Q: What does r2SCAN+rVV10 give for a LaCuO3(11-20) [R-3c]/titanium nitride (100) [Fm-3m] stack?
A: The work of separation is 4.03 J/m², the minimum distance across the interface d_min is 1.74 Å and the V_CPD is 3.39 eV.

Q: What does r²SCAN give for tetragonal GdAgOSe (P4bm)?
A: The formation energy from the elements is -2.13 eV/atom.

Q: What does HSE give for tetragonal MgZn2O3 (P-4m2)?
A: The theoretical electronic band gap is 2.96 eV.
When MgZn2O3 (alloy, P63mc) is measured, the band gap is 3.99 eV (film, optical transmission).

Task: estimate the HISS result for trigonal ordered In0.25Al0.75P0.5Sb0.5 (P3m1).
Answer: atomic volume 25.7 A^3/atom